Computed values

Formula & Space group & System & Functional & Remark & Result & lab value \\
\hline
Cs$_{3}$Pb$_{2}$PaSe$_{6}$ & C2/m, no. 12 & - & r2SCAN+rVV10 & - & mean Bader basin volume (Cs) 38.3 Å³; mean Bader basin volume (Pb) 26.7 Å³; mean Bader basin volume (Pa) 20.4 Å³; mean Bader basin volume (Se) 37.1 Å³ & - \\
Ba3SrZn2W2O12 & R3m & holes & r2SCAN with spin–orbit coupling & - & highest power factor over relaxation time (300 K) 49 ×10¹⁰ W/(m K² s); highest power factor over relaxation time (600 K) 79 ×10¹⁰ W/(m K² s); highest power factor over relaxation time (900 K) 88 ×10¹⁰ W/(m K² s) & - \\
Sr$_{2}$Ca$_{2}$SbAsO & I4mm, no. 107 & - & r²SCAN & - & powder d 3.07 pm/V; largest d with pump and harmonic polarised alike 3.44 pm/V; Miller ratio 0.014 pm/V & - \\
La3MgAlS7 & P63 & Sc on Mg's site & r2SCAN with HSE06 band edges & - & emission width at 300 K (hole capture at charge 0) 0.35 eV & - \\
Pt$_{2}$CuAl & Pmmm, no. 47 & - & HSE06 & - & computed band gap 0.00 eV & - \\
Mn$_{2}$CrSe$_{6}$ & C2/m, no. 12 & - & r2SCAN+rVV10 & - & quadrupole coupling size (Cr) 1.41 MHz; highest NQR line (Cr) 0.746 MHz & - \\
ZrAuZn$_{2}$ & F$\bar{4}$3m, no. 216 & (1 1 0) face, 9.1 Å film & HSE06 & - & work function 4.38 eV & - \\
Ba$_{2}$GeO$_{4}$ & I4/mmm, no. 139 & +2% uniaxial strain along [001] & HISS & - & computed smallest direct gap 5.593 eV; energy relative to the unstrained cell 2.221 meV/atom; uniaxial stress, positive in tension 2.328 GPa & - \\
CaLa$_{2}$NiPt$_{8}$ & R$\bar{3}$m, no. 166 & - & r²SCAN & - & sizes of spin moments (with spin-orbit coupling, Ni) 0.53 μB; net spin moment (with spin-orbit coupling) 0.90 μB per formula unit & - \\
NbFe$_{2}$Ni$_{8}$ & C2/m, no. 12 & - & r²SCAN & - & shear modulus 84.8 GPa; Young's modulus 224 GPa; Poisson ratio 0.32; density 8.95 g/cm³; hydrostatic bulk modulus 206 GPa; universal anisotropy index 1.0 & - \\
MnFe2 & C2/m & - & r²SCAN & - & formation energy 0.10 eV per atom & - \\
TaCo$_{2}$ & Fd$\bar{3}$m, no. 227 & on the lattice of PuCo2 & MACE-MPA-0 (machine-learned potential) & - & lowest optical phonon at the zone centre (negative if imaginary) 25.10 cm⁻¹ & - \\
Fr$_{4}$Pa$_{3}$Si$_{4}$O$_{17}$ & C2/m, no. 12 & - & r²SCAN & - & states at the Fermi level 0.38 per eV per atom & - \\
Cu2TeS & P-4m2 & - & r²SCAN & - & absorption of a small sphere in water (400 to 700 nm) 51 μm²/μm³; absorption of a small sphere in water (700 to 1350 nm) 4.2 μm²/μm³ & - \\
BaSrCaSeO$_{6}$ & F$\bar{4}$3m, no. 216 & - & r²SCAN & - & electron effective mass 0.57 electron masses & - \\
Sc3PdAl3Ge2 & P-62m & - & r²SCAN & - & plasma frequency 2.99 eV; rms Fermi velocity 3.73 ×10⁵ m/s; resistivity times mean free path 22.1 ×10⁻¹⁶ Ω m²; lowest plasma frequency 2.54 eV; highest plasma frequency 3.19 eV; resistivity times mean free path along best axis 19.5 ×10⁻¹⁶ Ω m² & - \\
Sr$_{2}$CoOsO$_{6}$ & I4/m, no. 87 & - & BEEF-vdW & - & formation energy -1.86 eV per atom & - \\
CuAlO$_{2}$ (10$\bar{1}$0) (P6$_{3}$/mmc) covered by Ca$_{3}$Ti$_{2}$O$_{7}$ (100) (Cmc2$_{1}$) & - & - & r2SCAN+rVV10 & - & work of separation 0.56 J/m²; shortest distance across 2.03 Å; interface dipole -0.61 eV & - \\
CuSc$_{2}$Se$_{4}$ & Fd$\bar{3}$m, no. 227 & - & r2SCAN+rVV10 & - & free path beyond which half of the heat is carried at 300 K by the Boltzmann equation in r2SCAN 69.0 nm; share of the heat-carrying phonons' scattering that is by four-phonon collisions at 300 K by the Boltzmann equation in r2SCAN 9.0 % & - \\
Ba$_{2}$Ti$_{6}$O$_{11}$N$_{2}$ & Cm, no. 8 & - & HSE06 & - & computed least direct gap 3.23 eV; computed band gap with spin-orbit coupling 3.20 eV & - \\
AgAlS$_{2}$ & P3m1, no. 156 & - & HSE06 & - & computed smallest direct gap 2.958 eV; hole mass (harmonic mean over directions) 0.660 m_e & AgAlS2 (chalcopyrite, I-42d): band gap = 3.13 eV \\
K$_{2}$MgV$_{2}$O$_{7}$ & P4$_{2}$/mnm, no. 136 & - & r2SCAN+U & - & volume 16.6 Å³ per atom & volume = 16.62 Å³/atom (diffraction) \\
TlMnNpS$_{4}$ & P2$_{1}$/m, no. 11 & - & r²SCAN & - & volume 24.4 Å³ per atom & - \\
Hf$_{2}$MoRu & P4/mmm, no. 123 & - & SevenNet-l3i5 (machine-learned potential) & - & bulk modulus 170 GPa & - \\
ScSbTe3 & R3m & temperature: 300 & Boltzmann equation in the hybrid HSE06+D3 & - & mean width of the phonons, as a share of their frequency, at 300 K by the Boltzmann equation in HSE06 1.21 %; share of the lattice thermal conductivity that is tunnelling between modes at 300 K by the Boltzmann equation in HSE06 1.73 % & - \\
CoCu2SiSe4 & I-42m & - & PBEsol & not the ground state & magnetic moment 0.34 μB per atom & - \\
SnSb$_{4}$Se$_{7}$ & P$\bar{3}$m1, no. 164 & - & r2SCAN+rVV10 & - & volume 27.1 Å³ per atom & - \\
Ca$_{2}$CuZn$_{2}$P$_{3}$ & P6$_{3}$/mmc, no. 194 & Li substituting for Zn (Li$_{Zn}$), in the growth that favours it most & r2SCAN with HSE06 band edges & Its formation energy is below zero at every Fermi level, so either the crystal takes up this defect in bulk, or a competing phase that would limit it isn't listed & formation energy with Fermi level in mid gap -0.79 eV & - \\
Pd9NiAg2 & P4/mmm & -3% biaxial strain in the (001) plane & PBEsol+DMFT & - & largest lasting moment of a d shell in the paramagnet 0.844 μB; largest instantaneous moment of a d shell 1.055 μB & - \\
hexagonal InGaO$_{3}$ & P6$_{3}$/mmc, no. 194 & - & derived from HSE06, and from the study of doping limits (r2SCAN, against HSE06's band edges) & - & span between the two doping limits 3.63 eV & - \\
Tl$_{3}$Hf$_{4}$Zr$_{2}$N$_{4}$ & P6$_{3}$/mmc, no. 194 & - & r²SCAN & - & density 12.30 g/cm³; energy above competing phases 124 meV/atom; cohesive energy 5.92 eV/atom; states at Fermi level 0.60 per eV per atom & - \\
Bi$_{12}$GeO$_{20}$ (110) (I23) covered by LiF (100) (Fm$\bar{3}$m) & - & - & r2SCAN+rVV10 & - & work of separation 0.368 J/m²; shortest distance across 2.00 Å; interface dipole -0.00220 eV & - \\